lutetium beryllium oxide Lu2BeO4 [Pnma]
functional: an estimate of Ce³⁺'s light (r²SCAN+U ΔSCF and a learned potential's force constants, scaled to measurement)
estimated photon energy of 5d → 4f emission from trivalent cerium: 2.75 eV

Ca2Si5N8 [Cc]
functional: an estimate of Ce³⁺'s light (r²SCAN+U ΔSCF and a learned potential's force constants, scaled to measurement)
estimated photon energy of 5d → 4f emission from trivalent cerium: 2.61 eV

calcium gallium aluminum oxide Ca2GaAl3O8 [Pm]
functional: an estimate of Ce³⁺'s light (r²SCAN+U ΔSCF and a learned potential's force constants, scaled to measurement)
estimated photon energy of 5d → 4f emission from trivalent cerium: 2.99 eV

LiGdSi2N4 [Pca21]
functional: an estimate of Ce³⁺'s light (r²SCAN+U ΔSCF and a learned potential's force constants, scaled to measurement)
estimated photon energy of 5d → 4f emission from trivalent cerium: 2.07 eV

BaSrSF2 [I4mm]
functional: an estimate of Ce³⁺'s light (r²SCAN+U ΔSCF and a learned potential's force constants, scaled to measurement)
estimated photon energy of 5d → 4f emission from trivalent cerium: 2.92 eV

cesium potassium gadolinium hydride Cs2KGdH6 [Fm-3m]
functional: an estimate of Ce³⁺'s light (r²SCAN+U ΔSCF and a learned potential's force constants, scaled to measurement)
estimated photon energy of 5d → 4f emission from trivalent cerium: 1.93 eV

Sr2La2O5 [Cmce]
functional: an estimate of Ce³⁺'s light (PBEsol ΔSCF and a learned potential's force constants, scaled to measurement)
estimated photon energy of 5d → 4f emission from trivalent cerium: 2.30 eV

barium zinc oxide Ba3ZnO4 [Pnma]
functional: an estimate of Ce³⁺'s light (r²SCAN+U ΔSCF and a learned potential's force constants, scaled to measurement)
estimated photon energy of 5d → 4f emission from trivalent cerium: 2.51 eV